{"formula": "TiSe3", "sg": "P2_1/m", "case": "+2.4% shear strain between [010] and [100]", "xc": "DFT-LDA", "DOS near E_F (about ±0.2 eV) [states/eV per atom]": 0.183}
{"formula": "ordered Ba0.5Ca0.5NbO3", "sg": "Fm-3m", "case": "at 7.5 GPa", "xc": "r2SCAN meta-GGA", "DOS near E_F (about ±0.2 eV) [states/eV per atom]": 0.231}
{"formula": "ordered Ga0.4In0.4Al0.2N", "sg": "R-3m", "xc": "HSE06 hybrid DFT", "min. optical phonon freq. at Γ (imag. as negative) [cm-1]": 87.11}
{"formula": "PbBiCu4FeS6", "sg": "Pmc2_1", "xc": "r2SCAN meta-GGA", "3d-projected electron count per Cu site in the occupied bands": 9.7, "normalized first moment of the occupied Cu 3d projected density of states about the VBM [eV]": -2.27, "3d-projected electron count per Fe site in the occupied bands": 6.4, "normalized first moment of the occupied Fe 3d projected density of states about the VBM [eV]": -3.95, "3p-projected electron count per S site in the occupied bands": 4.8, "normalized first moment of the occupied S 3p projected density of states about the VBM [eV]": -3.93}
{"formula": "rock-salt AlN", "case": "aluminum-site iron, 1 in 16", "xc": "r2SCAN meta-GGA", "cell spin magnetic moment [μB]": 5, "maximum spin magnetic moment on a single atom [μB]": 3.945}
{"formula": "InP", "case": "Zr_{i} migration, 4+ charge state", "xc": "r2SCAN meta-GGA", "E_m (3D) [eV]": 2.38}
{"formula": "ZrIrCuAl", "sg": "F-43m", "xc": "r2SCAN meta-GGA", "incompressibility [GPa]": 178}
{"formula": "V12GaAl3", "sg": "Pmmm", "xc": "r2SCAN meta-GGA", "net spin moment [μB/atom]": 0.00}
{"formula": "Ba2CoB6O12", "sg": "R-3", "xc": "r2SCAN+U", "net spin moment [μB/atom]": 0.14}
{"formula": "MoFe2GaN", "sg": "P4/mmm", "xc": "r2SCAN+SOC", "orbital magnetic moment of molybdenum with spins along c [μB]": -0.015, "orbital magnetic moment of gallium with spins along c [μB]": 0.000, "orbital magnetic moment of molybdenum with spins along the a axis [μB]": -0.012, "orbital magnetic moment of iron with spins along the a axis [μB]": 0.048}
{"formula": "CaIrGe2", "sg": "Cmcm", "xc": "r2SCAN meta-GGA", "remark": "metallic, and in good metals electrons carry most of the heat", "bulk modulus divided by modulus of rigidity": 2.02, "v_l [km/s]": 3.92, "shear sound velocity [km/s]": 2.14, "Debye sound velocity v_D [km/s]": 2.39, "Debye temperature (Θ_D) [K]": 266, "amorphous limit of the lattice thermal conductivity [W/(m·K)]": 0.64}
{"formula": "GeSb4S7", "sg": "P2_1/m", "case": "at 300 K", "xc": "r2SCAN+rVV10", "cutoff frequency for 50% of the phonon heat transport in 100 nm grains [cm-1]": 41, "cutoff frequency for 90% of the phonon heat transport in 100 nm grains [cm-1]": 111}
{"formula": "Zr2Ti3Ru", "sg": "R-3m", "xc": "r2SCAN meta-GGA", "shear modulus μ [GPa]": 48.9, "Young's modulus E [GPa]": 131, "Poisson ratio": 0.34, "mass density [g/cm^3]": 6.49, "bulk modulus under hydrostatic loading [GPa]": 134, "universal anisotropy factor A_U": 0.28}
{"formula": "Mg4Ag3Au2", "sg": "C2/m", "xc": "r2SCAN meta-GGA", "distance between nearest silver atoms [Å]": 2.78, "shortest Mg–Au bond length [Å]": 2.79, "shortest Mg–Ag bond length [Å]": 2.82}
{"formula": "wurtzite CdTe", "case": "+4.5% shear strain between [0001] and [11-20]", "xc": "HSE06 hybrid DFT", "calculated minimum direct band gap [eV]": 1.474, "hole eff. mass (directional harmonic avg.) [mₑ]": 0.277, "elastic strain energy [meV/atom]": 2.720, "shear stress [GPa]": 0.544, "experiment": "CdTe (P63mc): band gap 1.47 eV (film, UV-Vis absorption); unstrained CdTe (F-43m): hole mass 0.72 mₑ (of the heavy hole)"}
{"formula": "ordered Al0.5In0.5GaO3", "sg": "Cm", "xc": "SCAN", "effective mass of electrons [mₑ]": 0.27}
{"formula": "SrPdPtIn5", "sg": "Imm2", "xc": "r2SCAN meta-GGA", "elastic constant C44 [GPa]": 32.1, "elastic constant C55 [GPa]": 28.6, "elastic constant C66 [GPa]": 37.7}
{"formula": "La11Co5In", "sg": "C2/m", "xc": "r2SCAN meta-GGA", "volume [Å³/atom]": 28.7}
{"formula": "Ru2Ni3Ag", "sg": "P4/mmm", "xc": "GGA-PBEsol", "mass density [g/cm^3]": 10.83, "average distance from each atom to its closest neighbor [Å]": 2.535, "length of lattice vector a [Å]": 2.608, "unit cell dimension c [Å]": 10.96, "mean bond length between the Ru site and its 12 nearest neighbours [Å]": 2.563}
{"formula": "CoSb2O4", "sg": "P4_2/m", "xc": "r2SCAN+U", "shear modulus μ [GPa]": 19.2, "Young's modulus E [GPa]": 51.9, "Poisson ratio": 0.35, "mass density [g/cm^3]": 5.60, "bulk modulus under hydrostatic loading [GPa]": 57.4, "universal anisotropy factor A_U": 3.8}
{"formula": "NbMnBe2", "sg": "R-3m", "case": "double counting: fixed, bands: r2scan, kelvin: 600", "xc": "r2SCAN+DMFT at 600 K with a fixed double counting", "proportion of states on the magnetic ions at the poorer edge of the DMFT band gap, defined as 0 if the gap is absent or set by a broad band [%]": 0.00}
{"formula": "ZnMnSiO4", "sg": "Cmcm", "xc": "r2SCAN+U", "Mn quadrupolar coupling magnitude [MHz]": 18.7, "position of the highest-frequency peak in the manganese NQR spectrum [MHz]": 5.37, "principal EFG component V_zz at the Si site [×10²¹ V/m²]": 1.19, "asymmetry parameter of the electric field gradient at Si": 0.39}
{"formula": "MgVNi2", "sg": "P4/mmm", "xc": "r2SCAN meta-GGA", "ΔE_f [eV per atom]": -0.11}
{"formula": "NiMoN2", "sg": "P63/mmc", "xc": "Meep, on r2SCAN", "image contrast of the mask's dense lines [%]": 96.6, "mask's best-focus shift between two pitches [nm]": 5.6}
{"formula": "Ba2MgRh", "sg": "R3m", "xc": "GGA-PBEsol", "volume [Å³/atom]": 37.7}
{"formula": "ZnBeTe2", "sg": "Cm", "xc": "r2SCAN+rVV10", "distance to the convex hull [meV/atom]": 12, "cohesive energy (E_coh) [eV per atom]": 3.13, "mass density [g/cm^3]": 5.45, "formation energy E_f calculated with spin–orbit coupling (SOC) [eV per atom]": -0.475}
{"formula": "AgNiS2", "sg": "R-3m", "xc": "r2SCAN+SOC", "orbital magnetic moment of nickel with spins along c [μB]": 0.037, "orbital magnetic moment of sulfur with spins along c [μB]": -0.002, "orbital magnetic moment of nickel with spins along the a axis [μB]": 0.038, "orbital magnetic moment of sulfur with spins along the a axis [μB]": 0.000}
{"formula": "La4CoPdI2", "sg": "P2/m", "xc": "r2SCAN+rVV10", "CIE L*": 65, "CIELAB a*": -2, "CIELAB b*": -4, "C*": 4}
{"formula": "CsTi2(PO3F)2(PO4)F2", "sg": "P2/c", "xc": "r2SCAN meta-GGA", "Ti quadrupolar coupling magnitude [MHz]": 4.48, "position of the highest-frequency peak in the titanium NQR spectrum [MHz]": 0.881}
{"formula": "HfFeCo", "sg": "Imma", "xc": "r2SCAN meta-GGA", "optical absorption per unit volume of a small spherical particle in water between 400 and 700 nm [μm²/μm³]": 12, "optical absorption per unit volume of a small spherical particle in water between 700 and 1350 nm [μm²/μm³]": 3.6}
{"formula": "V3Sb2", "sg": "C2/m", "xc": "r2SCAN meta-GGA", "relative change in magnetic moment per unit volumetric strain, (dM/M)/(dV/V)": 4.24, "bulk modulus under hydrostatic loading [GPa]": 61.2}
{"formula": "EuAgSeF", "sg": "P4/nmm", "xc": "r2SCAN meta-GGA", "principal EFG component V_zz at the Ag site [×10²¹ V/m²]": -1.77, "asymmetry parameter of the electric field gradient at Ag": 0.00, "principal EFG component V_zz at the Eu site [×10²¹ V/m²]": 5.95, "asymmetry parameter of the electric field gradient at Eu": 0.00, "Eu quadrupolar coupling magnitude [MHz]": 130, "position of the highest-frequency peak in the europium NQR spectrum [MHz]": 39.0}